Computed values

crystal; space group; system; theory; remark; result; experiment
MnBeSe2; I-42d; on the lattice of MgBeSe2; r²SCAN; -; largest spin moment on one atom 4.432 μB; -
InNi4BaO7; F-43m, #216; spins up-up-down-down; HSE06; -; largest spin moment on one atom 1.756 μB; -
(010) samarium oxide fluoride surface; Pnma, #62; 7.4 Å film; PBEsol; -; largest spin moment on one atom 4.936 μB; -
C8H32B6CrO2; P21/c, #14; at 4.5 GPa; DD-PBE0; "not the ground state; doubtful: the run may have ended in a false, metastable or unconverged electronic or spin state"; largest spin moment on one atom 1.967 μB; -
rutile cobalt difluoride; -; -; TPSS; -; largest spin moment on one atom 2.720 μB; ordered moment = 2.57 μB (rutile, powder, for Co, neutron diffraction)
La3Mn2O7; I4/mmm; -; r²SCAN; doubtful: differences from other cells or methods may come from unequal k-meshes, smearings or other settings; largest spin moment on one atom 3.770 μB; -
ZnIrBa2O6; Fm-3m, #225; +1% biaxial strain in the (001) plane; PBEsol; not the ground state; "largest spin moment on one atom 1.101 μB; energy relative to the unstrained cell 1.345 meV/atom; mean in-plane stress, positive in tension 1.677 GPa"; -
Y3VO6; R-3; -; r²SCAN+D3(BJ)-ATM; -; largest spin moment on one atom 1.681 μB; -